DFT results

KNa2Ag3P2 (space group R-3m), neutral Na-on-K antisite, 32-atom cell by HSE06 -> calculated widest gap near the Fermi level 0.862 eV, calculated gap between filled and empty levels 0.862 eV
anatase TiO2 (space group I41/amd), uniaxial strain ∥ [100]: -0.5% by HSE06 -> volume 11.3 Å³ per atom; vs measured: unstrained TiO2 (I41/amd): volume = 11.17 Å³/atom (diffraction)
Sr4As2ClBr (space group P2/m) by r2SCAN+D4 (remark: doubtful: it includes the strain energy of another functional's geometry) -> formation energy -1.94 eV per atom
CuNbO3 (space group P21/c), (001) in-plane biaxial strain of +2% by r2SCAN -> volume 11.2 Å³ per atom; vs measured: unstrained CuNbO3 (C2/m): volume = 13.54 Å³/atom (diffraction)
BaSi7P10 (space group P1), Si monovacancy, 1a site (0.49, 0.64, 0.52), most favorable growth conditions for the defect by r2SCAN with HSE06 band edges (remark: further charges may be stable) -> formation energy with Fermi level at valence band top (charge +2) 1.24 eV, formation energy with Fermi level at valence band top (charge +1) 2.02 eV, formation energy with Fermi level at valence band top (charge 0) 1.48 eV, formation energy with Fermi level at valence band top (charge -1) 2.85 eV, formation energy with Fermi level at valence band top (charge -2) 3.70 eV, formation energy with Fermi level at valence band top (charge -3) 5.95 eV
Ca2LaHfAs4 (space group P2/m) by r2SCAN+rVV10 -> elastic constant (C46) 18.3 GPa
ScCoNiSn (space group F-43m) by r2SCAN -> interband ε2 (0.5 eV) 12, interband ε2 (0.75 eV) 8.3, interband ε2 (1 eV) 7.1, interband ε2 (1.25 eV) 8.5, interband ε2 (1.5 eV) 21, interband ε2 (2 eV) 28
Cd4MnSeS4 (space group I-4) by r2SCAN+rVV10 -> hole mass (in the ab plane) 2.0 m_e, hole mass (along c) 1.2 m_e
Nb3RuMo4 (space group P4/mmm) by r2SCAN+rVV10 -> calculated band gap 0.00 eV
Cr2MnCo (space group F-43m) by r2SCAN -> states at the Fermi level per eV per atom of its element (Cr 3d) 0.81, states at the Fermi level per eV per atom of its element (Mn 3d) 0.39, states at the Fermi level per eV per atom of its element (Co 3d) 0.75
Y3AlN (space group Pm-3m) by r2SCAN -> highest phonon energy 58 meV
ScWC2 (space group P63/mmc) by r2SCAN -> interband ε2 (0.5 eV) 14, interband ε2 (0.75 eV) 10, interband ε2 (1 eV) 13, interband ε2 (1.25 eV) 13, interband ε2 (1.5 eV) 13, interband ε2 (2 eV) 11
PrBr3 (space group P63/m), at 600 K by r2SCAN+rVV10 -> frequency below which heat is carried (50%) 43 cm-1, frequency below which heat is carried (90%) 122 cm-1
CS2 (space group Pa-3) by LDA -> volume 22.3 Å³ per atom
LiSr3Cd (space group Cmcm) by r2SCAN -> field gradient Vzz (Li) 0.01 ×10²¹ V/m², field gradient Vzz (Cd) 1.30 ×10²¹ V/m², field gradient's asymmetry (Cd) 0.13
TiNbP2 (space group P-3m1) by SOGGA -> density of states within about 0.2 eV of the Fermi level 0.678 states/eV per atom, mean Fermi velocity 3.232 10⁵ m/s
Ni2V2O7 (space group P21/c), (100) surface by r2SCAN+U -> surface energy 0.85 J/m²
C20H44Li2N4 (space group P-1), N monovacancy, atomic position 2i: 0.11, 0.59, 0.21 by r2SCAN+rVV10 with HSE06 band edges (remark: further charges may be stable) -> transition level above valence band (+1/-1) 2.65 eV, transition level below conduction band (+1/-1) 1.69 eV
Sr3PdZn (space group P21/m) by r2SCAN -> states at the Fermi level 0.83 per eV per atom
Sc(0001)/Sn-terminated Zr2SnC(0001) (211 MAX structure) stack by r2SCAN+rVV10 (remark: this method failed its lab check) -> work of separation 3.20 J/m², work of adhesion (at most twice the metal's surface energy) 3.00 J/m², contact angle 0 degrees
Ni2InGe (space group P21/m) by r2SCAN -> nearest neighbours (Ni–Ge) 2.36 Å, nearest neighbours (Ni–In) 2.68 Å
BaIrIn2 (space group Cmcm) by PBEsol + spin-orbit coupling -> root mean square Fermi speed 0.45 ×10⁶ m/s, coupling weighted logarithmic mean phonon energy 8.8 meV, coupling weighted root mean square phonon energy 11 meV, lambda times mean square phonon energy 49 meV², phonon energy below which half of lambda lies 8.9 meV, highest phonon energy 20 meV
Ba4P2O (space group Cmce) by HSE06 -> electronic permittivity 6.70, refractive index 2.59, birefringence 0.161, reflectance below the gap 0.196, electronic polarisability 34.4 Å³ per formula unit
Y5PtSe4 (space group Fmmm) by r2SCAN -> density of states within about 0.4 eV of the Fermi level 0.525 states/eV per atom